{"formula": "AlAuNiPd3", "sg": "P-6m2", "xc": "AM05", "D(E) averaged from about 0.2 eV below to about 0.2 eV above E_F [states/eV per atom]": 0.498}
{"formula": "GaLa3Se7Zn", "sg": "P6_3", "xc": "HSE06", "theoretical smallest direct gap [eV]": 2.72, "theoretical band gap with SOC [eV]": 2.34, "theoretical direct band gap with SOC [eV]": 2.57}
{"formula": "Au4Ga2In", "sg": "R-3m", "xc": "r2SCAN", "abs(C_Q) for Ga [MHz]": 6.66, "max. NQR freq. (Ga) [MHz]": 3.33}
{"formula": "AgHg2InSe4", "sg": "I-42m", "case": "temperature: 300", "xc": "Boltzmann equation in r²SCAN+rVV10", "mean relative phonon linewidth at 300 K (dispersion-corrected r2SCAN) [%]": 9.8}
{"formula": "Co2Ni2RuSi10", "sg": "R3m", "case": "biaxial ε_∥ = -2.4%, (0001) plane", "xc": "r2SCAN", "out-of-plane strain ε_⊥ for the (0001) orientation [%]": 1.723}
{"formula": "ordered Sn0.25Si0.75", "sg": "P-6m2", "xc": "r2SCAN", "V/N [Å^3/atom]": 23.5}
{"formula": "Cl6CsI", "sg": "R-3m", "case": "Se dopant on a Cl site (Se_Cl), substituted fraction x = 1/24", "xc": "r²SCAN+D4", "theoretical widest gap in the density of states around E_F [eV]": 1.389, "theoretical occupied-unoccupied gap [eV]": 0.374}
{"formula": "RuAl on top of AlGaAs2(110)", "xc": "r2SCAN", "interfacial energy per unit area (γ_int) [J m-2]": 1.05}
{"formula": "GdSi2", "sg": "P6/mmm", "xc": "r2SCAN", "main component V_zz of the EFG tensor at Gd [×10²¹ V/m²]": -3.35, "EFG asymmetry parameter η at the Gd site": 0.00, "abs(C_Q) for Gd [MHz]": 103, "max. NQR freq. (Gd) [MHz]": 51.5, "main component V_zz of the EFG tensor at Si [×10²¹ V/m²]": -2.19, "EFG asymmetry parameter η at the Si site": 0.00}
{"formula": "ordered Sn3AsTe1.5S0.5", "sg": "C2/m", "xc": "r²SCAN+rVV10", "ħω_p [eV]": 4.11, "root-mean-square Fermi velocity [×10⁵ m/s]": 6.37, "ρλ [×10⁻¹⁶ Ω m²]": 20.2, "ω_p,min [eV]": 3.69, "highest plasma frequency ω_p in any direction [eV]": 4.34, "ρ_0λ along the best axis [×10⁻¹⁶ Ω m²]": 18.1}
{"formula": "Bi4CaS7", "sg": "Cm", "case": "holes in the valence band", "xc": "r²SCAN + SOC", "remark": "The undoped crystal's own electrons and holes change the coefficient by 10 μV/K or more up to 10¹⁹ per cm³ at 900 K, and the second set's often at heavier doping and lower temperature too. Those values, of which some even have their sign reversed, hang on the gap, and on giving electrons and holes the same relaxation time. r2SCAN usually makes a gap too narrow. HSE06 gives these bands a gap of 1.00 eV", "600 K Seebeck coefficient when doped to 1e+18 carriers per cubic centimeter [μV K⁻¹]": 600, "600 K Seebeck coefficient when doped to 1e+19 carriers per cubic centimeter [μV K⁻¹]": 411, "600 K Seebeck coefficient when doped to 1e+20 carriers per cubic centimeter [μV K⁻¹]": 241, "600 K Seebeck coefficient when doped to 1e+21 carriers per cubic centimeter [μV K⁻¹]": 102}
{"formula": "InSb(110)/InGaSb2(100) [zincblende (110)] heterojunction", "xc": "HSE06", "remark": "not checked against measurements", "hole barrier from the film into the substrate [eV]": -0.06, "electron barrier from the substrate into the film [eV]": -0.09}
{"formula": "HfO2", "sg": "Pca21", "case": "W on Hf's site", "xc": "r²SCAN with HSE06 band edges", "remark": "further charges may be stable", "(+/2+) level relative to the valence band maximum [eV]": 2.96, "(+/2+) level's depth below the conduction band minimum [eV]": 3.13, "(0/+) level relative to the valence band maximum [eV]": 3.29, "(0/+) level's depth below the conduction band minimum [eV]": 2.79, "(-/0) level relative to the valence band maximum [eV]": 4.65}
{"formula": "Cs2Pd(NO2)2Cl2", "sg": "P-1", "xc": "r2SCAN", "energy above the hull (EAH) [meV per atom]": 55, "atomisation energy per atom [eV atom⁻¹]": 3.67, "ρ_calc [g/cc]": 3.31}
{"formula": "ordered Sr0.5Ca0.5ZrO3", "sg": "Imm2", "xc": "rigid-ion Morse (force field)", "Voigt–Reuss–Hill shear modulus [GPa]": 89.04, "Hill Young's modulus E_H [GPa]": 228.2, "polycrystalline Poisson's ratio ν (Hill average)": 0.282, "polycrystalline longitudinal sound velocity [km/s]": 7.695, "transverse acoustic velocity v_T in polycrystalline form [km/s]": 4.242, "Debye temperature (elastic) [K]": 589.2}
{"formula": "ordered Cd0.25Zn0.75Se", "sg": "Amm2", "case": "N dopant on a Se site (N_Se), Wyck. 2b, frac. coords. 0.5 0 0.86", "xc": "HSE06", "remark": "further charges may be stable", "(-/0) level relative to the valence band maximum [eV]": 0.09, "(-/0) level's depth below the conduction band minimum [eV]": 1.94}
{"formula": "NiSnZr4", "sg": "P4/mcc", "xc": "r2SCAN", "theoretical energy band gap [eV]": 0.00}
{"formula": "C5H5BO4", "sg": "P2_1/c", "case": "biaxial ε_∥ = -2.4%, (001) plane", "xc": "rVV10", "V/N [Å^3/atom]": 9.2, "experiment": "unstrained C5H5BO4 (P21/c): volume = 9.85 Å³/atom (100 K, diffraction)"}
{"formula": "h-BN", "sg": "P63/mmc", "case": "Be on B's site next to Mg on B's site", "xc": "HSE06", "remark": "Be_B–Mg_B(+2) can rearrange into a lower defect; shallow levels aren't counted", "highest charge state in which the defect is stable [e]": 2}
{"formula": "ordered Mg0.25Zn0.75Se", "sg": "P-43m", "xc": "LDA", "average electron effective mass [mₑ]": 0.10}
{"formula": "4H-CSi", "case": "Ga–H complex (Ga_Si–H_i)", "xc": "HSE06", "metastable (2-/-) level relative to the valence band maximum [eV]": 1.64, "metastable (2-/-) level's depth below the conduction band minimum [eV]": 1.50}
{"formula": "Cl5CoRb3", "sg": "I4/mcm", "xc": "HSE06", "theoretical energy band gap [eV]": 4.67}
{"formula": "La2HfO4", "sg": "Cmce", "xc": "a learned potential, on a structure that the potential relaxed and DFT didn't", "mean atomic volume of the structure optimised with a machine-learned potential and not with DFT [Å^3/atom]": 14.77, "MLIP formation energy (MLIP-relaxed structure, no DFT relaxation) [eV atom⁻¹]": -3.376, "ΔE_MLIP vs. competing phases (MLIP-relaxed, not DFT-relaxed) [meV per atom]": 183}
{"formula": "GeMgPt2", "sg": "P6_3/mmc", "xc": "r²SCAN+rVV10", "compression modulus [GPa]": 157}